Simulation summary

Within r2SCAN, CaNi2AsP (I4mm) is found to have a L* (CIELAB colour) of 74, an a* value of -5, a colour coordinate b* of 2 and a C*ab of 6.
Yb2TcH6 (Fm-3m) was studied in r2SCAN, where its DOS at the Fermi level (SOC included) equals 1.21 per eV per atom.
Within r²SCAN+U+rVV10 shifted to the HSE06 gap, FeOF3 (P-1) is found to have a refractive index in the long-wavelength limit of 1.48, a high-frequency dielectric constant of 2.20, a n(589 nm) of 1.50, a Δn(λ → ∞) of 0.137, a Δn at 589 nm of 0.144 and an Abbe's number of 27.
Within r2SCAN, Cs2MgSn (Cmcm) is found to have an effective mass of electrons along the crystallographic c axis of 0.45 m_e, an electron mass parallel to the a-axis of 0.58 m_e and a me* along b of 0.64 m_e.
FeIr4CuGa2 (P4/mmm) was studied in r2SCAN, where its net magnetization equals 0.48 T and its spin polarization P at the Fermi energy equals -10 %.
Within r2SCAN, orthorhombic FeSi2 is found to have an average volume per atom of 12.2 Å^3/atom. As measured, it has a volume of 12.54 Å³/atom (diffraction).
Within r2SCAN, a (001)-oriented surface of GeSi2O6 (P43212) (remark: may be polar) is found to have a γ_surf of 1.74 J/m^2.
CaAg2SiS4 (I222) was studied in PBEsol, where its average electron effective mass equals 0.27 m_e.
Electrons in Ca4GeSi (R-3m) was studied in r²SCAN+SOC (remark: The undoped crystal's own electrons and holes change the coefficient by 10 μV/K or more up to 10¹⁸ per cm³ at 600 K and up to 10¹⁹ at 900 K, and the second set's often at heavier doping and lower temperature too. Those values hang on the gap, and on giving electrons and holes the same relaxation time. r2SCAN usually makes a gap too narrow), where its S at carrier concentration 1e+18 cm⁻³ and T = 600 K equals -563 uV/K, its S at carrier concentration 1e+19 cm⁻³ and T = 600 K equals -387 uV/K, its S at carrier concentration 1e+20 cm⁻³ and T = 600 K equals -201 uV/K and its S at carrier concentration 1e+21 cm⁻³ and T = 600 K equals -71 uV/K.
Ba4In2N (I41/amd) was studied in r2SCAN, where its D_calc equals 5.43 g/cc.
Within r2SCAN, Sc5SiSe4 (I4/m) is found to have a formation energy from the elements of -1.67 eV/atom.
Within r2SCAN, MgCr4Se8 (F-43m) (at 300 K) is found to have a phonon frequency at 50% of cumulative κ_lat (grain size 100 nm) of 43 1/cm and a phonon frequency at 90% of cumulative κ_lat (grain size 100 nm) of 107 1/cm.
Within r²SCAN+U, Mg2TiO3 (Immm) is found to have a computed smallest direct gap of 1.46 eV.
Within r²SCAN+SOC, W4Cr9 (R-3m) is found to have a MAE per unit volume of -3.67 MJ/m³ and a magnetic anisotropy energy (MAE) of -1.9 meV per magnetic atom.
Within TASK, Li2Ge2S3 (C2/m) is found to have a computed minimum direct band gap of 1.953 eV.
Within r2SCAN, Pd5SnSb (P4/mmm) is found to have an average volume per atom of 17.4 Å^3/atom.
CuZn2IrO6 (P21/c) was studied in r²SCAN+U, where its average QTAIM charge of Cu equals 1.23 e, its average QTAIM charge of Zn equals 1.39 e, its average QTAIM charge of Ir equals 2.25 e and its average QTAIM charge of O equals -1.04 e.
Within r²SCAN with HSE06 band edges, a Si_S center in olivine-type Mg2SiS4 (8d (0.17, 0.52, 0.25), at the defect's most favourable chemical potentials) (remark: further charges may be stable) is found to have a defect formation energy at the valence band maximum (q = +4) of -1.13 eV, a defect formation energy at the valence band maximum (q = +3) of -0.31 eV, a defect formation energy at the valence band maximum (q = +2) of 0.07 eV, a defect formation energy at the valence band maximum (q = +1) of 1.58 eV, a defect formation energy at the valence band maximum (q = 0) of 3.62 eV and a defect formation energy at the valence band maximum (q = -1) of 6.12 eV.
Within HSE06, Rb6TaNbSe6Te2 (Cm) is found to have an average volume per atom of 39.1 Å^3/atom.
Within r2SCAN, Zr8O3N4 (R-3m) is found to have a total magnetic moment per atom of 0.00 Bohr magnetons per atom.
Zr2VS4Te2 (Cm) (+3% shear strain between [010] and [001]) was studied in PBEsol+DMFT, where its maximum long-time d-shell magnetic moment in the paramagnetic phase equals 1.412 μ_B, its maximum equal-time d-shell moment equals 2.140 μ_B and its quasiparticle mass enhancement factor m*/mb equals 2.190.
Within r2SCAN, Rb2PtC2 (P-3m1) (at 600 K) is found to have a cutoff frequency for 50% of the phonon heat transport of 90 1/cm and a cutoff frequency for 90% of the phonon heat transport of 409 1/cm.
Within r2SCAN, SrHo2CuO5 (Pnma) is found to have a mh* along a of 8.5 m_e, a hole effective mass along b of 14 m_e and an effective mass of holes in the c direction of 41 m_e.
Within r²SCAN+rVV10, trirutile MgSb2O6(001) grown on cubic Ge(100), lattice match 2 is found to have a work of separation W_sep of 2.66 J/m^2, a minimum interfacial distance of 1.76 Å and an interface dipole potential step ΔV of 1.07 eV.